Calculated properties

- Ba<sub>3</sub>NF<sub>3</sub> in P2<sub>1</sub>/m, monoclinic, hole transport: HSE06 with spin–orbit coupling Seebeck coefficient S at room temperature and doping concentration 1e+18 cm⁻³ 722 uV/K, Seebeck coefficient S at room temperature and doping concentration 1e+19 cm⁻³ 524 uV/K, Seebeck coefficient S at room temperature and doping concentration 1e+20 cm⁻³ 326 uV/K, Seebeck coefficient S at room temperature and doping concentration 1e+21 cm⁻³ 135 uV/K
- Cu2VO3(AsO4) in Cm: r²SCAN magnetic moment 0.0 μB per atom
- Ti8Nb2Rh in C2/m: r²SCAN V<sub>zz</sub>(Nb) -3.28 ×10²¹ V/m², asymmetry parameter η of the Nb EFG tensor 0.46, magnitude of the Nb quadrupole coupling constant 25.4 MHz, highest Nb NQR frequency 4.16 MHz, V<sub>zz</sub>(Rh) -3.18 ×10²¹ V/m², asymmetry parameter η of the Rh EFG tensor 0.92
- cadmium zinc selenide (Cd<sub>3</sub>ZnSe<sub>4</sub>) in P-43m, cubic, vacant Zn site (Va<sub>Zn</sub>): r2SCAN+rVV10 with HSE06 band edges ZPL position for electron capture by a center of charge -1 0.86 eV, relaxation energy E<sub>rel</sub> (electron capture, initial charge -1) 0.57 eV, mean phonon energy ħω for electron capture at q = -1 12 meV, lower-bound Huang-Rhys factor for capture of an electron by the defect with charge -1 48.2, classical nonradiative multiphonon (NMP) barrier for electron capture in charge state -1 0.04 eV
- Yb<sub>2</sub>O<sub>6</sub>S in C2/c, monoclinic: r²SCAN magnetic moment 0.2 μB per atom
- HgAg<sub>2</sub>SiSe<sub>2</sub>S<sub>2</sub> in C2, monoclinic: HSE06 with spin–orbit coupling undoped electrical conductivity over relaxation time at 900 K 0.0030 ×10¹⁸ per Ω m s
- ilmenite-type lithium niobate in R-3, rhombohedral, -2% biaxial strain in the (11-20) plane: CHGNet 0.3.0 (machine-learned potential) volume per atom 11 Å³ per atom [measured: unstrained LiNbO3 (R-3): volume = 11.26 Å³/atom (diffraction)]
- Mg2Cd5In5 in C2/m: r²SCAN magnetic moment 0.0 μB per atom
- olivine-type calcium thiosilicate, native Si interstitial (Si<sub>i</sub>): r2SCAN with HSE06 band edges ZPL position for electron capture by a center of charge +1 2.27 eV, relaxation energy E<sub>rel</sub> (electron capture, initial charge +1) 1.17 eV, peak emission energy E<sub>em</sub> for electron capture at charge +1 (if radiative) 1.10 eV, emission FWHM at room temperature for electron capture in charge state +1 0.59 eV
- PbMg<sub>2</sub>SeS<sub>2</sub> in C2/m, monoclinic: HSE calculated band gap 1.7 eV
- manganese cobalt boride (MnCoB) in Fmmm, orthorhombic, (100) surface plane: r²SCAN work function φ 5.0 eV
- ScPdZnAl intermetallic in F-43m, cubic: r²SCAN plasma frequency 4.87 eV, RMS Fermi velocity 6.16 ×10⁵ m/s, λ × ρ<sub>0</sub> 13.3 ×10⁻¹⁶ Ω m²
- SrPd<sub>6</sub>Al<sub>12</sub> intermetallic in R-3m, rhombohedral: r²SCAN V<sub>zz</sub>(Sr) -1.19 ×10²¹ V/m², asymmetry parameter η of the Sr EFG tensor 0.00, magnitude of the Sr quadrupole coupling constant 8.75 MHz, highest Sr NQR frequency 1.46 MHz, V<sub>zz</sub>(Pd) -2.04 ×10²¹ V/m², asymmetry parameter η of the Pd EFG tensor 0.85
- C<sub>6</sub>H<sub>12</sub>N<sub>2</sub>PdS<sub>4</sub> in P-1, triclinic, -2% biaxial strain in the (100) plane: r2SCAN+rVV10 (remark: doubtful) electron band mass 6.00 m_e
- Y<sub>2</sub>NiAu intermetallic in Amm2, orthorhombic: r²SCAN density ρ 8.15 g cm⁻³, energy above the convex hull of competing phases 26 meV per atom, cohesive energy per atom 4.72 eV per atom, N(E<sub>F</sub>) 0.59 per eV per atom
- BaZnSiO<sub>4</sub> (barium zinc orthosilicate) in P6<sub>3</sub>, hexagonal: HSE ε<sub>∞</sub> 2.89, refractive index 1.70, birefringence Δn 0.013, electronic zero-frequency reflectivity R(0) 0.067, clamped-ion polarisability 9.63 Å³ per formula unit
- TiO2 in Pna21, on the lattice of GeO2: HSE06+BSE binding energy E<sub>b</sub> of the lowest-energy direct exciton 1.196 eV, E<sub>X</sub> (lowest bright state) 4.494 eV, RI at 589 nm (incl. excitons) 2.092 [measured: TiO2 (P42/mnm): exciton binding = 0.004 eV (by wavelength-modulated optical absorption, on a single crystal); unstrained TiO2 (phase not stated): refractive index = 2.7 (in the visible)]
- CrMnIr6 in P-6m2: r²SCAN modulus of rigidity 155 GPa, E 395 GPa, Poisson's ratio 0.28, density ρ 19 g cm⁻³, incompressibility K 293 GPa, universal anisotropic index 0.28
- ZrO<sub>2</sub> covered by Hf<sub>3</sub>Fe: r2SCAN with HSE06 band edges (remark: a learned potential made the glass; doubtful) hole injection barrier 4.236 eV
- RbYbSiS4 in P212121: r2SCAN+rVV10 magnitude of the Yb spin magnetic moment with spin-orbit coupling 0.66 μB
- Pd2RuTe2 in Ibam: HSE calculated band gap 0.0 eV
- ZrTi<sub>2</sub>Ta intermetallic in P4/mmm, tetragonal: r²SCAN interband contribution to ε<sub>2</sub> at 3 eV 15, interband contribution to ε<sub>2</sub> at 5 eV 13
- tantalum iridium germanide (Ta<sub>3</sub>Ir<sub>12</sub>Ge<sub>2</sub>) in Cm, monoclinic: r²SCAN magnetic moment 0.0 μB per atom
- rubidium silver rhodium fluoride (RbAg<sub>2</sub>RhF<sub>6</sub>) in R-3, rhombohedral, +0.8% biaxial strain in the (11-20) plane: GGA-PBEsol low-frequency dielectric constant 7
- PtAg<sub>2</sub>Cl<sub>2</sub>F<sub>4</sub> in C2/m, monoclinic: r²SCAN effective mass of holes in the b direction 2.0 m_e, hole effective mass m<sub>h</sub>* at 13° from the (100) normal 2.2 m_e, m<sub>h</sub>* (13° from c) 15 m_e
- sodium hafnium fluoride (Na<sub>5</sub>Hf<sub>2</sub>F<sub>13</sub>) in C2/m, monoclinic, Hf-on-Na antisite (Hf<sub>Na</sub>), site 2a at 0 0 0: r2SCAN with HSE06 band edges (+3/+2) triple donor level above the valence band 5.79 eV, (+3/+2) triple donor level below the conduction band 3.23 eV, (+2/+1) double donor level above the valence band 6.57 eV, (+2/+1) double donor level below the conduction band 2.45 eV, (+1/0) donor level above the valence band 7.13 eV, (+1/0) donor level below the conduction band 1.89 eV
- Ti3WRu4 in P4/mmm: PET-OMat-S (machine-learned potential) bulk modulus K 228 GPa
- Ru<sub>2</sub>Rb<sub>4</sub>OCl<sub>10</sub> in I4/mmm, tetragonal: r2SCAN+rVV10 electron effective mass in the ab plane 37 m_e, electron effective mass m<sub>e</sub>* along the c direction 20 m_e
- ThNCl (thorium nitride chloride) in P4/nmm, tetragonal, hole transport: r2SCAN with spin–orbit coupling maximum PF/τ at room temperature 34 ×10¹⁰ W/(m K² s), maximum PF/τ at 600 K 62 ×10¹⁰ W/(m K² s), maximum PF/τ at 900 K 78 ×10¹⁰ W/(m K² s)
- CrV<sub>5</sub>P<sub>6</sub>O<sub>24</sub> in P1, triclinic: r2SCAN+U ΔE<sub>f</sub> -2.5 eV per atom
- molybdenum nickel phosphide (MoNiP) in P-62m, hexagonal: r²SCAN bulk modulus K 256 GPa
- δ-aluminum hydroxide: r2SCAN with spin–orbit coupling VB spin splitting 14 meV, conduction-band spin splitting Δ<sub>c</sub> 0.00 meV